TiPtS2Se2 (No. 164) was studied in r2SCAN+D3(BJ), where its volume per atom equals 20 Å³/atom. SiO2 (No. 14) (ε_biax = -2.4% in the (001) plane) was studied in PBEsol, where its volume per atom equals 14 Å³/atom. When unstrained SiO2 (P3221) is measured, the volume is 12.56 Å³/atom (298 K, diffraction). BeCdGe2As4 (No. 82) was studied in r2SCAN, where its volume per atom equals 22 Å³/atom. Within r2SCAN, Mn5Pd10In4Sb (No. 166) is found to have a volume per atom of 16 Å³/atom. HgCd3S2Se2 (R3m) was studied in PET-OMat-S (machine-learned potential), where its volume per atom equals 28 Å³/atom. YAu4 (I4/m) was studied in r2SCAN, where its volume per atom equals 19 Å³/atom. Within r2SCAN, Cu2Zn(SO3)2·2H2O (No. 14) is found to have a volume per atom of 10 Å³/atom. As measured, it has a volume of 10.44 Å³/atom (293 K, diffraction). Within r2SCAN, GdAg7GaV7F48 (Cm) is found to have a volume per atom of 15 Å³/atom. Within PBE+D3, CaC2 (No. 139) is found to have a volume per atom of 16 Å³/atom. When CaC2 (P-1) is measured, the volume is 16.32 Å³/atom (diffraction). Within r2SCAN+U, Ra2FePuO6 (No. 225) is found to have a volume per atom of 15 Å³/atom. Sr2PdSn3 (Cm) was studied in HSE06, where its volume per atom equals 28 Å³/atom. HfH2S (No. 59) was studied in r2SCAN, where its volume per atom equals 11 Å³/atom. Within r2SCAN, NaIn(SeO3)2 (No. 62) is found to have a volume per atom of 15 Å³/atom. When NaIn(SeO3)2 (Pnma) is measured, the volume is 14.25 Å³/atom (200 K, diffraction). Within r2SCAN, Ta4NbB6 (No. 65) is found to have a volume per atom of 11 Å³/atom. In4Si (No. 11) was studied in r2SCAN, where its volume per atom equals 26 Å³/atom. GaAl2PAs2 (No. 156) (ε_biax = +1.2% in the (0001) plane) was studied in PBEsol+D3, where its volume per atom equals 22 Å³/atom.